Calculated properties

1. GaZn$_{2}$LiSe$_{4}$ (I-42m, tetragonal): DFT (r2SCAN) formation energy relative to the convex hull 2 meV per atom, cohesive energy 3.14 eV/atom, crystal density 4.74 g cm⁻³
2. C$_{15}$H$_{13}$N$_{3}$ (P2$_{1}$, monoclinic): r2SCAN+rVV10 formation energy relative to the convex hull 213 meV per atom, cohesive energy 5.14 eV/atom, crystal density 1.35 g cm⁻³
3. VTaLi$_{4}$O$_{6}$ (C2, monoclinic): r2SCAN+U formation energy relative to the convex hull 11 meV per atom, crystal density 5.36 g cm⁻³, energy of formation including the spin-orbit interaction -2.671 eV/atom
4. ZnSeO$_{4}$ (Pmn2$_{1}$, orthorhombic): DFT (r2SCAN) formation energy relative to the convex hull 39 meV per atom, cohesive energy 3.56 eV/atom, crystal density 4.93 g cm⁻³
5. Y2W2O7 (C2/m): r2SCAN+U (remark: One compound that might be among its lowest competing phases, W8O21 (from the Materials Project, space group Pbam, with 116 atoms in its primitive cell), went uncalculated, so the energy above the hull may be too low) formation energy relative to the convex hull 52 meV per atom
6. C$_{5}$H$_{6}$N$_{10}$O (P-1, triclinic): r2SCAN+rVV10 formation energy relative to the convex hull 375 meV per atom, cohesive energy 4.60 eV/atom, crystal density 1.84 g cm⁻³
7. TlLuP2S6 (P21): DFT (r2SCAN) formation energy relative to the convex hull 0.0 meV per atom, cohesive energy 3.98 eV/atom, crystal density 4.44 g cm⁻³, energy of formation including the spin-orbit interaction -0.873 eV/atom
8. Rb2La2PuO6 (C2/m): DFT (r2SCAN) formation energy relative to the convex hull 47 meV per atom, cohesive energy 5.68 eV/atom, crystal density 5.70 g cm⁻³, energy of formation including the spin-orbit interaction -2.997 eV/atom
9. SnSe2 (I-42d): r2SCAN+rVV10 formation energy relative to the convex hull 67 meV per atom, cohesive energy 3.33 eV/atom, crystal density 5.03 g cm⁻³, energy of formation including the spin-orbit interaction -0.374 eV/atom; vs lab value: SnSe2 (P-3m1): cohesive energy = 3.03 eV per atom (heats of formation), formation enthalpy = -0.4308 eV/atom (298 K); SnSe2 (trigonal, P-3m1): density = 6.01 g/cm³
10. NiSr$_{2}$P (R3m, rhombohedral): r2SCAN+rVV10 formation energy relative to the convex hull 64 meV per atom, cohesive energy 3.84 eV/atom, crystal density 3.93 g cm⁻³
11. CaPuBr6 (R-3): r2SCAN+U formation energy relative to the convex hull 23 meV per atom, crystal density 4.62 g cm⁻³
12. LiI (P6$_{3}$/mmc, hexagonal): r2SCAN+rVV10 formation energy relative to the convex hull 0.0 meV per atom, cohesive energy 2.90 eV/atom, crystal density 4.21 g cm⁻³, energy of formation including the spin-orbit interaction -1.349 eV/atom; vs lab value: LiI (Fm-3m): cohesive energy = 544 kJ/mol (sum over several changes of state), density = 4.06 g/cm³ (activated scintillator); LiI (NaCl type, Fm-3m): formation enthalpy = -1.4 eV/atom (298 K)
13. AuCuF$_{5}$ (C2/c, monoclinic): r2SCAN+U+rVV10 formation energy relative to the convex hull 64 meV per atom, crystal density 6.48 g cm⁻³, energy of formation including the spin-orbit interaction -1.434 eV/atom
14. Sc$_{2}$DyRb$_{3}$Se$_{6}$ (C2/m, monoclinic): r2SCAN+rVV10 (remark: 4f levels left out) formation energy relative to the convex hull 6 meV per atom, crystal density 4.84 g cm⁻³
15. CsKMo3O10 (P-1): DFT (r2SCAN) formation energy relative to the convex hull 0.0 meV per atom, cohesive energy 5.34 eV/atom, crystal density 4.05 g cm⁻³
16. AlTlFr$_{2}$Cl$_{6}$ (Fm-3m, cubic): r2SCAN+rVV10 formation energy relative to the convex hull 9 meV per atom, crystal density 4.81 g cm⁻³, energy of formation including the spin-orbit interaction -1.942 eV/atom
17. Ba$_{6}$AsP$_{2}$S (P2$_{1}$/c, monoclinic): r2SCAN+rVV10 formation energy relative to the convex hull 126 meV per atom, cohesive energy 4.02 eV/atom, crystal density 4.31 g cm⁻³
18. SnAs$_{2}$O$_{4}$ (P2$_{1}$/c, monoclinic): DFT (r2SCAN) formation energy relative to the convex hull 93 meV per atom, cohesive energy 4.22 eV/atom, crystal density 4.66 g cm⁻³, energy of formation including the spin-orbit interaction -1.305 eV/atom
19. PuHO (P4/nmm, tetragonal): DFT (r2SCAN) formation energy relative to the convex hull 29 meV per atom, cohesive energy 4.99 eV/atom, crystal density 10.28 g cm⁻³, energy of formation including the spin-orbit interaction -2.181 eV/atom
20. IrSr$_{2}$Ba (Cmcm, orthorhombic): r2SCAN+rVV10 formation energy relative to the convex hull 42 meV per atom, cohesive energy 3.57 eV/atom, crystal density 5.54 g cm⁻³, energy of formation including the spin-orbit interaction -0.119 eV/atom
21. AuRb$_{2}$SbBr$_{6}$ (P1, triclinic): r2SCAN+rVV10 formation energy relative to the convex hull 62 meV per atom, cohesive energy 2.80 eV/atom, crystal density 4.58 g cm⁻³, energy of formation including the spin-orbit interaction -1.067 eV/atom
22. Sb$_{2}$Te$_{2}$Se (R3m, rhombohedral): r2SCAN+rVV10 formation energy relative to the convex hull 30 meV per atom, cohesive energy 2.82 eV/atom, crystal density 6.23 g cm⁻³, energy of formation including the spin-orbit interaction -0.154 eV/atom
23. WMo2Te2Se4 (P3m1): r2SCAN+rVV10 formation energy relative to the convex hull 65 meV per atom, cohesive energy 4.52 eV/atom, crystal density 7.63 g cm⁻³, energy of formation including the spin-orbit interaction -0.482 eV/atom
24. C$_{8}$H$_{12}$FeKN$_{8}$ (C2/c, monoclinic): r2SCAN+rVV10 formation energy relative to the convex hull 181 meV per atom, cohesive energy 4.55 eV/atom, crystal density 1.58 g cm⁻³
25. (NH4)2PtBr6 (Fm-3m): r2SCAN+rVV10 formation energy relative to the convex hull 0.0 meV per atom, cohesive energy 3.10 eV/atom, crystal density 4.36 g cm⁻³, energy of formation including the spin-orbit interaction -0.552 eV/atom; vs lab value: density = 4.265 g/cm³ (297 K)
26. SrGeO3 (C2/c): DFT (r2SCAN) formation energy relative to the convex hull 49 meV per atom, cohesive energy 5.31 eV/atom, crystal density 4.59 g cm⁻³; vs lab value: SrGeO3 (triclinic, P-1): density = 4.47 g/cm³ (direct density measurement)
27. NpSrK$_{2}$F$_{8}$ (Pmmm, orthorhombic): r2SCAN+U formation energy relative to the convex hull 32 meV per atom, crystal density 4.58 g cm⁻³
28. Mn$_{2}$OCl$_{2}$ (Fddd, orthorhombic): r2SCAN+U formation energy relative to the convex hull 59 meV per atom, crystal density 3.57 g cm⁻³
29. BiBa$_{6}$Sb$_{2}$At$_{3}$ (C2/m, monoclinic): r2SCAN+rVV10 formation energy relative to the convex hull 0.0 meV per atom, crystal density 5.63 g cm⁻³, energy of formation including the spin-orbit interaction -1.490 eV/atom
30. ScMnAsO (P4/nmm): DFT (r2SCAN) formation energy relative to the convex hull 99 meV per atom, cohesive energy 5.20 eV/atom, crystal density 5.14 g cm⁻³
31. UBiK$_{2}$O$_{6}$ (P4/m, tetragonal): DFT (r2SCAN) formation energy relative to the convex hull 4 meV per atom, cohesive energy 4.98 eV/atom, crystal density 6.56 g cm⁻³, energy of formation including the spin-orbit interaction -2.301 eV/atom
32. Mn3Sb(PO4)4 (Cm): r2SCAN+U formation energy relative to the convex hull 69 meV per atom, crystal density 3.78 g cm⁻³, energy of formation including the spin-orbit interaction -2.237 eV/atom